Sr3Sc2O6 in I4/mmm by DFT-PBEsol => cell volume per atom 14.7 A^3/atom
W₃MoO₁₂ (tungsten molybdenum oxide) in #107, +1.2% [100] uniaxial strain by DFT-r2SCAN => cell volume per atom 14.1 A^3/atom
AlOCl in #59 by DFT (LDA) => cell volume per atom 14.2 A^3/atom [expt.: volume 16.71 Å³/atom (diffraction)]
NaYTe₄O₁₀ in #133 by DFT-PBE => cell volume per atom 17.7 A^3/atom [expt.: volume 16.82 Å³/atom (298 K, diffraction)]
CuZn26O27 in I4/mmm by r2SCANh => cell volume per atom 9.6 A^3/atom
Be in P63/mmc, no spin by DFT-r2SCAN => cell volume per atom 7.9 A^3/atom [expt.: Be (P63/mmc): volume 8.11 Å³/atom (diffraction)]
CsSe₃ (cesium selenide) in #2, +0.8% [001] uniaxial strain by DFT-PBEsol => cell volume per atom 33.7 A^3/atom
MgWO3(TeO3) in R3 by r2SCAN+rVV10 => cell volume per atom 13.8 A^3/atom
CuNi(SO₄)₂ in #14 by r2SCAN+U => cell volume per atom 11.3 A^3/atom
intermetallic NiCu₅ in #10 by SevenNet-l3i5 (machine-learned potential) => cell volume per atom 11.6 A^3/atom
HgBe3S2Se2 in Pmm2, -1.6% biaxial strain in the (001) plane by DFT (LDA) => cell volume per atom 17.2 A^3/atom
intermetallic Ag₆AuSn in #187 by DFT-r2SCAN => cell volume per atom 18.0 A^3/atom
BGaAlP3 in P3m1 by MACE-MPA-0 (machine-learned potential) => cell volume per atom 17.7 A^3/atom
intermetallic CaTiIr₂ in #123 by DFT-r2SCAN => cell volume per atom 17.1 A^3/atom
intermetallic MgZrBi in #129 by LAK => cell volume per atom 25.6 A^3/atom
Ni₃GaSi₂ (nickel gallium silicide) in #191 by AM05 => cell volume per atom 12.8 A^3/atom
Cr₂FeC₆Sb₂Te₂ in #164 by DFT-r2SCAN => cell volume per atom 18.6 A^3/atom
Cs₂ReO₃Cl₃ in #62 by r2SCAN+rVV10 => cell volume per atom 25.0 A^3/atom
Ba₆Zn₂P (barium zinc phosphide) in #14 by DFT-r2SCAN => cell volume per atom 47.2 A^3/atom
FeCoB2 in Pmc21 by DFT-r2SCAN => cell volume per atom 7.8 A^3/atom
SrNi₂C₂ (strontium nickel carbide) in #65 by DFT-r2SCAN => cell volume per atom 15.6 A^3/atom
Mg₂Rh₄Si₃ (magnesium rhodium silicide) in #64 by DFT-r2SCAN => cell volume per atom 14.6 A^3/atom
epsilon-InSe, (0001) plane strained biaxially by +2.4% by rev-vdW-DF2 => cell volume per atom 30.7 A^3/atom
C₅H₆ClNO₅ in #2 by r2SCAN+rVV10 => cell volume per atom 9.6 A^3/atom [expt.: volume 10.56 Å³/atom (291 K, diffraction)]